Calculated properties

formula; space group; case; theory; remark; result; lab value
spinel zinc thioindate; -; using the CdIn2S4 cell parameters; DFT (PBEsol); -; "average nearest-neighbor distance 2.508 Å; mean Zn-site bond distance (CN = 4) 2.447 Å"; -
cubic KSF; -; element: Si, hole: whole; r2SCAN meta-GGA; -; energy separation from the first inflection point to the first maximum 2.90 eV; -
InGa3O6; R3; -1.2% uniaxial strain along [0001]; HSE06@PBE; -; calculated bandgap 3.5 eV; (In0.25Ga0.75)2O3 (alloy): band gap = 4.55 eV (PLD film)
monoclinic sodium yttrium chloride; -; -; TASK; -; calculated Eg^dir − Eg (TASK) 0.05 eV; -
hexagonal Ag4BaCs; P6/mmm, hexagonal; without spin polarization; r2SCAN meta-GGA; -; calculated bandgap 0.0 eV; -
cubic sodium tetraselenoantimonate; I-43m, cubic; (001) in-plane biaxial strain of +1.5%; rSCAN; -; average volume per atom 27 Å³ per atom; unstrained Na3SbSe4 (I-43m): volume = 26.38 Å³/atom (diffraction)
rock-salt hafnium(IV) carbide; Fm-3m, cubic; +3% axial strain in the [001] direction; r2SCAN meta-GGA; without LO-TO splitting; highest-frequency Γ mode without LO–TO splitting 432 cm⁻¹; -
trigonal Re4HfCe; P-3m1, trigonal; -; DFT (PBE); -; formation energy from the elements -0.2 eV atom⁻¹; -
hexagonal Sc2GeB2; P-6m2, hexagonal; -; r2SCAN meta-GGA; -; magnetic moment per atom 0.0 μ_B/atom; -
AlB2-type NbB2; P6/mmm; +2% uniaxial strain along [0001], other dimensions held; r2SCAN meta-GGA; -; lowest ω_opt(Γ) (< 0 if imaginary) 404.7 cm⁻¹; -
rhombohedral barium metatitanate; -; -0.5% axial strain in the [0001] direction; DFT (PBE); -; "lowest ω_opt(Γ) (< 0 if imaginary) 157.5 cm⁻¹; one-third of the trace of the high-frequency dielectric tensor 5.558; direction-averaged n(0) 2.358; double refraction (ne − no) -0.144"; "unstrained BaTiO3 (P4mm): refractive index = 2.39 (single crystal, wavelength not explicitly stated); unstrained BaTiO3 (tetragonal perovskite, P4mm): electronic permittivity = 5.3 (single crystal, ellipsometry); unstrained BaTiO3 (tetragonal, P4mm): size of the birefringence = 0.055 (single crystal, 298 K, negative, n_c - n_a = -0.055)"
hexagonal SnBaNa2; P6_3mc, hexagonal; -; HSE06 hybrid DFT; -; calculated bandgap 0.5 eV; -
monoclinic BeICl; C2/c, monoclinic; temperature: 300, bands: hse06, doping: 19; Boltzmann transport at a constant relaxation time (r2SCAN's bands fitted to HSE06's, with spin-orbit coupling); -; "Seebeck coefficient at room temperature and a hole concentration of 10¹⁹ cm⁻³ in the constant relaxation time approximation 318 μV K⁻¹; conductivity effective mass m*c for 10¹⁹ cm⁻³ p-type doping at room temperature 1.18 m0; hole Fermi-surface complexity factor (carrier density 10¹⁹ cm⁻³, T = 300 K) 1.0; power factor S²σ at optimal hole doping at room temperature for a relaxation time of 10 fs 5.6 μW/(cm K²); maximum p-type power factor along the best axis at room temperature (τ = 10 fs) 8.9 μW/(cm K²); ratio of the maximum p-type power factor along the best axis to the worst-axis power factor at the same carrier concentration and 300 K 1000"; -
monoclinic FeCs2GeTe4; C2, monoclinic; -; r2SCAN meta-GGA; -; "crystal density 4.51 g/cm³; energy relative to competing phases 33 meV atom⁻¹; cohesive energy 3.01 eV atom⁻¹"; -
tetragonal IrNb; P4/mmm, tetragonal; -; r2SCAN meta-GGA; -; "density of states N(E) averaged over approximately EF ± 0.2 eV 0.745 states/eV per atom; average band velocity magnitude at EF 6.646 10⁵ m/s"; -
rhombohedral Al2Li2TeO7; R32, rhombohedral; -; r2SCAN+rVV10; -; average volume per atom 13 Å³ per atom; -
orthorhombic iron(III) oxyfluoride; Cmmm, orthorhombic; -; r2SCAN+U; -; formation energy from the elements -2.0 eV atom⁻¹; -
monoclinic ZnBaS2; C2/c, monoclinic; -; r2SCAN meta-GGA; -; "crystal density 4.41 g/cm³; energy relative to competing phases 98 meV atom⁻¹; cohesive energy 3.97 eV atom⁻¹"; -
trigonal GeSi3; P3m1, trigonal; -0.5% axial strain in the [0001] direction; SCAN; -; average volume per atom 21 Å³ per atom; -
orthorhombic platinum digermanide (010) surface; Pnnm, orthorhombic; film 15.5 angstroms in thickness; DFT (PBE); -; surface energy σ 1.1 J/m²; -
orthorhombic BNH2; Cmc2_1, orthorhombic; -; r2SCAN+D4; -; "crystal density 1.83 g/cm³; energy relative to competing phases 50 meV atom⁻¹"; BNH2 (tetragonal, P41212): density = 1.115 g/cm³ (115 K, calculated from lattice parameters)
tetragonal ZnK2SiO4; I-4, tetragonal; -; r2SCAN meta-GGA; -; magnetic moment per atom 0.0 μ_B/atom; -
YCo2Si2; I4/mmm; -; PET-OMAD-S (machine-learned potential); -; "elastic tensor component C44 112.9 GPa; polycrystalline Poisson's ratio ν (Hill average) 0.227; polycrystalline P-wave velocity 6.758 km s⁻¹; isotropic aggregate VS 4.018 km s⁻¹; Debye temperature from elastic wave velocities 547.0 K"; -
rhombohedral Sr2Li2As2Te; R-3m, rhombohedral; gap: HSE06, wavelength: 589, thickness: 500; an independent-particle absorption spectrum (PBE, shifted to HSE06's gap); -; "calculated optical absorption edge minus bandgap 0.03 eV; variation of the optical absorption onset with polarisation 0.33 eV"; -